DFT results

Formula	Space group	Case	Method	Remark	Net moment [μB/atom]	measured
BaCuSi4O10	P4/ncc	-	r²SCAN+U	-	0.06	-
Ruddlesden–Popper Sr3V2O7	I4/mmm	at 1.5 GPa	r²SCAN	-	0.17	-
titanium tin antimonide Ti6SnSb	Amm2, no. 38	-	r²SCAN	-	0.00	-
Rb2KMoF6	Fm-3m	-	r²SCAN+U	-	0.30	-
silver copper tin fluoride AgCu2SnF8	C2/m, no. 12	-	r²SCAN	-	0.08	-
manganese rhodium telluride Mn2RhTe6	P-31m, no. 162	-	r²SCAN	-	0.00	-
Sm2Mn3Sb4S12	C2/m	-	PBE+U	in its own antiferromagnetic order; 4f moments left out	0.00	-
titanium niobium nitride Ti4NbN2	R-3m, no. 166	-	r²SCAN	-	0.14	-
MnGa2TeS3	P1, no. 1	-	r²SCAN	-	0.00	-
PtCoNi4	Pmmm	-	GGA-PBEsol	-	0.78	-
Mg2V(PO4)(P2O7)	P21/c, no. 14	-	r²SCAN+U	-	0.12	-
kagome Fe3Sn2	R-3m, no. 166	-	r²SCANh	-	1.64	net moment = 1.18 μB/atom (roughly, at 5 K)
Zr3Ti	Pmmn	-	r²SCAN	-	0.00	-
Ti3Nb	I4/mmm	-	r²SCAN	-	0.24	-
titanium niobium boride Ti3Nb3B4	Amm2, no. 38	-	r²SCAN	-	0.05	-
lithium zirconium oxide Li2ZrO3	Cmmm, no. 65	-	r²SCAN	-	0.00	-
calcium cobalt antimonide CaCoSb2	P4/nmm, no. 129	(100) facet, 8.5 Å film	HISS	-	0.52	-
Mn-Al compound MnAl	Pm-3m, no. 221	-	SCAN	-	1.62	-
rubidium praseodymium selenide RbPrSe2	R-3m, no. 166	-	r²SCAN	-	0.50	-
elpasolite-type K2LiFeF6	-	-	r²SCAN+U	-	0.00	-
Co-Rh-Pt compound CoRh2Pt	I-4m2, no. 119	-	r²SCAN	-	0.74	-
Hf-Co compound Hf3Co2	Immm, no. 71	-	r²SCAN	-	0.00	-
sodium mercury palladium oxide Na3Hg2PdO6	C2/m, no. 12	-	r²SCAN	-	0.00	-
ordered InBr0.5Cl0.5	Amm2, no. 38	-	r²SCAN+rVV10	-	0.00	-